First-principles data

Nb2BN (space group Cmcm) / r²SCAN / one-dimensional rms displacement of Nb atoms at 298 K: 0.049 Å / one-dimensional rms displacement of B atoms at 298 K: 0.062 Å / one-dimensional rms displacement of N atoms at 298 K: 0.061 Å
FrCdAuS2 (space group Cmme) / r²SCAN+rVV10 / occupation n_4d per Cd atom: 10 / band center ε_4d − E_VBM of occupied Cd states: -8.00 eV / occupation n_5d per Au atom: 9.6 / band center ε_5d − E_VBM of occupied Au states: -3.01 eV / occupation n_3p per S atom: 5.1 / band center ε_3p − E_VBM of occupied S states: -2.33 eV
BaSrRhGe (space group R3m), -3% biaxial strain in the (0001) plane, other dimensions held / SG4 / calculated electronic band gap: 0.00 eV
SiGe3 (space group R3m), -1.5% (0001) biaxial strain / HSE06 / volume: 21.6 A^3/atom
KAtF2 (space group R-3m) / r²SCAN / ⟨V_Bader⟩(K): 21.2 Å³ / ⟨V_Bader⟩(At): 47.5 Å³ / ⟨V_Bader⟩(F): 17.5 Å³
gittinsite (CaZrSi2O7) / r²SCAN (remark: signs depend on the cell's orientation) / nonlinear optical coefficient d22: -1.36 pm/V / nonlinear optical coefficient d14: -1.29 pm/V / nonlinear optical coefficient d23: 0.83 pm/V / nonlinear optical coefficient d16: 0.14 pm/V
GaN(0001)/Be2Fe interface / r²SCAN / interfacial energy σ: 1.05 J/m2
ZnHg3Te4 (space group Amm2) / BEEF-vdW (remark: without LO-TO splitting) / highest-frequency Γ mode without LO–TO splitting: 142 1/cm
Y3AlN4 (space group R3m) / MACE-MPA-0 (machine-learned potential) / E_form: -1.30 eV per atom
SrCuSbTe3 (space group P2_1/m) / HSE06+SOC / σ/τ at zero doping and T = 600 K: 0.0018 ×10¹⁸ per Ω m s / σ/τ at zero doping and T = 900 K: 0.045 ×10¹⁸ per Ω m s
Fe2Co (space group Cmmm) / PBEsol / electrical resistivity along the a axis at 300 K: 3.3 μΩ-cm / 300 K resistivity in the b direction: 3.4 μΩ-cm / ρ (I ∥ c) at 300 K: 3.1 μΩ-cm
D022 VPt3 (space group I4/mmm) / r²SCAN / volume: 14.7 A^3/atom; vs experiment: volume = 14.36 Å³/atom (diffraction)